Simulation summary

Compound	Space group	System	Functional	Remark	Result	experiment
Ti4SiC2Sb	P-6m2	-	MS-B86bl	-	near-Fermi-level density of states (DOS, window half-width ≈ 0.4 eV) 0.500 states/eV per atom	-
HfNbAsP	P-6m2	on the lattice of HfZrAsP	rSCAN	-	near-Fermi-level density of states (DOS, window half-width ≈ 0.2 eV) 0.465 states/eV per atom	-
SrPd2Bi3	C2/m	-	r2SCAN+rVV10	-	ΔHf -0.42 eV atom⁻¹	-
orthorhombic ruthenium sesquisilicide	-	-	PBE0	-	unit-cell parameter a 11.008 Å; unit-cell edge length b 8.903 Å; unit cell dimension c 5.508 Å	a = 10.991, b = 8.905, c = 5.495 Å (diffraction, on the paper's own axes)
Tb2SnI2	R-3m	-	r2SCAN+rVV10	4f levels left out	convex hull distance ΔE_hull 0.0 meV/atom; crystallographic density Dx 6.55 g/cm³; E_form (SOC) -1.307 eV atom⁻¹	-
Pt6Cu5Au	Immm	-	r2SCAN meta-GGA	-	CIELAB lightness L* 83; redness (a*) 2; b* coordinate in CIELAB colour space 6; chroma C* 7	-
AgCd3Ga5AlN6	P3m1	-	r2SCAN meta-GGA	-	magnetization M 0.00 μB/atom	-
SrAg2Te2	I4/mmm	-	HSE06 hybrid DFT	-	theoretical largest energy gap near the Fermi level 1.263 eV; theoretical electronic gap between occupied and empty levels 1.263 eV	-
Hf2CuGe2	C2/m	-	r2SCAN meta-GGA	-	interband part of Im ε(ω) at a photon energy of 3 eV 16; interband part of Im ε(ω) at a photon energy of 5 eV 11	-
BiOCl on GeS	-	-	r2SCAN+rVV10 with HSE06 band edges	this method failed a lab check: barrier for holes	valence band offset ΔEv (positive if lower in the top layer) 2.69 eV	-
La(CO3)F (lanthanum fluorocarbonate)	P-62m	-	r2SCAN meta-GGA	-	main Raman peak position 253 1/cm; percentage share of the strongest Raman line in the spectrum's area 18; Raman scattering efficiency of the most intense mode 45 ×10⁻⁹ per cm per sr; total Raman scattering efficiency S 250 ×10⁻⁹ per cm per sr; mean optical dielectric constant 3.11	-
GdScSb	P4/nmm	-	r2SCAN+rVV10	-	principal EFG component Vzz at the Gd site -8.88 ×10²¹ V/m²; EFG asymmetry parameter η at the Gd site 0.00; size of the Gd NMR quadrupolar coupling CQ 273 MHz; position of the highest-frequency peak in the gadolinium NQR spectrum 136 MHz; principal EFG component Vzz at the Sc site 0.09 ×10²¹ V/m²; EFG asymmetry parameter η at the Sc site 0.43	-